Computed values

Calculations on CsK2Mn3(P2O7)2Cl (P2/c) with r2SCAN+U yield a volume per atom of 15 Å³ per atom. Measurements on it find a volume of 15.28 Å³/atom (293 K, diffraction).
With DFT-r2SCAN, we obtain for Ga8Ta7MoF48 (P1) a volume per atom of 16 Å³ per atom.
With DFT (LDA), we obtain for Ru2IrNi2Al5 (P4mm) (+3% uniaxial strain along [100]) a volume per atom of 13 Å³ per atom.
Calculations on Sc6NiPt5 (Cmmm) with DFT-r2SCAN yield a volume per atom of 17 Å³ per atom.